{"formula": "rhombohedral YAu4Sn2", "sg": "R-3m, No. 166", "xc": "DFT-r2SCAN", "hyperbolic window width [eV]": 0.00, "mean interband ε″ (800–2500 nm)": 53}
{"formula": "rhombohedral La2Ni3Rh", "sg": "R-3m, No. 166", "xc": "DFT-r2SCAN", "mean interband ε″ (800–2500 nm)": 41}
{"formula": "hexagonal Sc2CSb", "sg": "P6_3/mmc, No. 194", "xc": "AM05", "density of states N(E) averaged over approximately EF ± 0.2 eV [states/eV per atom]": 0.282}
{"formula": "Cr2RhIr", "sg": "Pmmm", "xc": "DFT-r2SCAN", "largest magnetic moment from the spin density integrated over an atomic sphere [μB]": 2.78}
{"formula": "ZrNiSn half-Heusler", "case": "Ge_{Sn} center, in the growth regime where the defect forms most readily", "xc": "r2SCAN with HSE06 band edges", "ΔEf(q = 0) with the Fermi energy at the VBM [eV]": 0.20}
{"formula": "BiGaS3", "sg": "P21/m", "xc": "DFT-PBEsol", "lowest Γ-point phonon frequency excluding acoustic modes (imaginary reported as negative) [cm⁻¹]": 33.28, "mean clamped-ion dielectric constant": 8.017, "isotropic average of the lattice thermal conductivity tensor at 300 K [W m-1 K-1]": 2.671, "average lattice thermal conductivity of the isotopically pure crystal at 300 K [W m-1 K-1]": 2.683, "polarization-averaged long-wavelength refractive index": 2.831}
{"formula": "amorphous Zr66Al22Ti12 oxide", "xc": "r2SCAN+rVV10", "remark": "a learned potential made the glass; this method failed its lab check; its conductivities tend to be low", "Allen-Feldman thermal conductivity at 300 K [W m-1 K-1]": 1.06, "Dth at 300 K [mm²/s]": 0.419}
{"formula": "rhombohedral Cs2InBiI6", "sg": "R3, No. 146", "xc": "DFT-r2SCAN", "remark": "doubtful", "heat of formation [eV/atom]": -1.22}
{"formula": "triclinic C15H14CuIN6O2", "sg": "P-1, No. 2", "xc": "r2SCAN+rVV10 shifted to the HSE06 gap", "refractive index at 589 nm at 28° to the c axis": 1.71, "RI at 589 nm (vibration direction 17° from b)": 2.00, "refractive index for 589 nm light polarised at an angle of 58° to the a-axis": 2.05}
{"formula": "Al0.53B0.47O1.19N0.21 glass", "xc": "r2SCAN+rVV10", "remark": "a learned potential made the glass", "specific heat capacity in the harmonic approximation at 100 K [kJ/(kg K)]": 0.252, "specific heat capacity in the harmonic approximation at 150 K [kJ/(kg K)]": 0.424, "specific heat capacity in the harmonic approximation at 200 K [kJ/(kg K)]": 0.580, "specific heat capacity in the harmonic approximation at 250 K [kJ/(kg K)]": 0.713, "specific heat capacity in the harmonic approximation at 300 K [kJ/(kg K)]": 0.824, "specific heat capacity in the harmonic approximation at 400 K [kJ/(kg K)]": 0.992}
{"formula": "Si2ON2", "sg": "Cmc21", "case": "interstitial Ti", "xc": "DD-RSH-CAM", "E(0/-) - E_VBM [eV]": 6.38, "E_CBM - E(0/-) [eV]": 1.75}
{"formula": "tetragonal Tl5Te2Cl", "sg": "I4/mcm, No. 140", "xc": "r2SCAN+rVV10", "remark": "has imaginary modes; may be too low, without LO-TO splitting", "maximum phonon wavenumber [cm⁻¹]": 146}
{"formula": "trigonal LiInHfBr6", "sg": "P-31c, No. 163", "xc": "r2SCAN+rVV10", "distance between the nearest hafnium and bromine atoms [angstrom]": 2.61, "distance between the nearest lithium and bromine atoms [angstrom]": 2.71, "distance between the nearest indium and bromine atoms [angstrom]": 3.20}
{"formula": "tetragonal ordered Mg0.5Cd0.5S", "sg": "P-4m2, No. 115", "xc": "DFT-r2SCAN", "highest linear electro-optical (Pockels) coefficient [pm/V]": 2.01, "largest EO figure of merit n³r [pm/V]": 19.3, "maximum electro-optic figure of merit n³r/ε (ε along the field) [pm/V]": 2.57}
{"formula": "ScY2AlN4", "sg": "P2/m", "xc": "MACE-MPA-0 (machine-learned potential)", "remark": "without LO-TO splitting", "highest phonon wavenumber at q = 0 (without LO–TO splitting) [cm⁻¹]": 630}
{"formula": "monoclinic K2Ag2TiS4", "sg": "P2, No. 3", "case": "C222-ordered, unlike-pair fraction 50%", "xc": "OFR2", "remark": "doubtful: it includes the strain energy of another functional's geometry", "energy relative to the C222 ordering with 100% unlike pairs [meV per atom]": 34.78}
{"formula": "monoclinic SiSSe", "sg": "C2/m, No. 12", "case": "(001) in-plane biaxial strain of -4.5%", "xc": "DD-r2SCANH", "calculated minimum direct energy gap [eV]": 4.452}
{"formula": "Sr2Ca2SbAsO", "sg": "I4mm", "xc": "r2SCAN+rVV10", "maximum phonon wavenumber [cm⁻¹]": 421, "highest LO phonon frequency at Γ [cm⁻¹]": 387, "first moment of the normalized phonon density of states [cm⁻¹]": 166, "TD derived from the average phonon frequency [K]": 319, "width of the widest forbidden frequency range between phonon bands [cm⁻¹]": 0, "zero-point vibrational energy [meV per atom]": 30.9}
{"formula": "hexagonal C(0001) on a trigonal SnS2(0001) substrate", "xc": "r2SCAN+rVV10", "remark": "this method failed a lab check: work of separation", "work of separation (WoS) [J/m²]": 0.328}
{"formula": "orthorhombic LiNiZn3", "sg": "Cmcm, No. 63", "xc": "r2SCAN, from the optical spectrum", "plasma frequency of the Drude term [eV]": 7.20}
{"formula": "orthorhombic VMoS4", "sg": "Amm2, No. 38", "xc": "r2SCAN+D3(BJ)", "heat of formation [eV/atom]": -1.05}
{"formula": "tetragonal ReSTe", "sg": "I-4m2, No. 119", "case": "Ni_{Re} center, site fraction 1/8", "xc": "r2SCAN+rVV10", "calculated ε(lowest unoccupied) − ε(highest occupied) [eV]": 0.000}
{"formula": "triclinic C8H11Cl2CuN2", "sg": "P-1, No. 2", "xc": "r2SCAN+rVV10", "electric field gradient (EFG) Vzz at copper nuclei [×10²¹ V/m²]": 3.39, "EFG asymmetry parameter η at the Cu site": 0.34, "magnitude of the Cu quadrupole coupling constant [MHz]": 18.1, "highest-frequency Cu NQR line [MHz]": 9.20}
{"formula": "tetragonal Ag2HgSiSe4", "sg": "I-42m, No. 121", "case": "shear strain of +2.25% between the [110] and [001] directions", "xc": "PET-MAD-S 1.6 (machine-learned potential)", "lowest Γ-point phonon frequency excluding acoustic modes (imaginary reported as negative) [cm⁻¹]": 16.81}
{"formula": "orthorhombic YHfIr", "sg": "Pnma, No. 62", "xc": "DFT-r2SCAN", "Y 4d PDOS at EF (states/eV/Y atom)": 0.74, "Hf 5d PDOS at EF (states/eV/Hf atom)": 0.90, "Ir 5d PDOS at EF (states/eV/Ir atom)": 0.20}
{"formula": "cubic PdAu", "sg": "Pm-3m, No. 221", "case": "periodic 1/1 multilayer", "xc": "r2SCAN-L", "calculated band gap [eV]": 0.00}
{"formula": "rhombohedral Pd3TeSe", "sg": "R3, No. 146", "xc": "r2SCAN+SOC", "atomic volume [Å^3/atom]": 20.1}
{"formula": "beta-V2O5", "sg": "P21/m", "case": "+2% uniaxial strain along [010]", "xc": "r2SCAN+D3(BJ)", "a-axis lattice constant [angstrom]": 6.224, "b [angstrom]": 3.620, "lattice parameter c [angstrom]": 6.945, "calculated density [g/cm3]": 3.861, "mean distance to the closest neighbouring atom [angstrom]": 1.706, "distance from oxygen to the closest atom in its first coordination shell [angstrom]": 1.575, "observed": "V2O5 (beta, monoclinic high-pressure polymorph, P21/m): a = 7.114 Å (powder, crystal structure data from earlier work, on the paper's own axes); unstrained V2O5 (Pmmn): density = 3.32 g/cm³ (293 K)"}
{"formula": "tetragonal GeSi4C4Sn", "sg": "I-4, No. 82", "xc": "DFT-r2SCAN", "me* [mₑ]": 0.29}
{"formula": "monoclinic CsGdMo2O8", "sg": "P2/c, No. 13", "xc": "DFT-HSE06", "electronic dielectric constant": 3.32, "optical refractive index": 1.82, "optical anisotropy Δn": 0.055, "below-gap reflectance": 0.085, "electronic polarisability [Å³ per formula unit]": 20.6}
{"formula": "monoclinic Sr4Ca8Mg", "sg": "C2/m, No. 12", "xc": "DFT-r2SCAN", "density of states at the Fermi level [per eV per atom]": 1.15}
{"formula": "monoclinic Na3AlCr2S6", "sg": "C2/m, No. 12", "xc": "r2SCAN with spin–orbit coupling", "MCA constant [MJ/m³]": 0.0002, "magnetic anisotropy ΔE [meV per magnetic atom]": 0.0001, "spin-only magnetisation [T]": 0.33}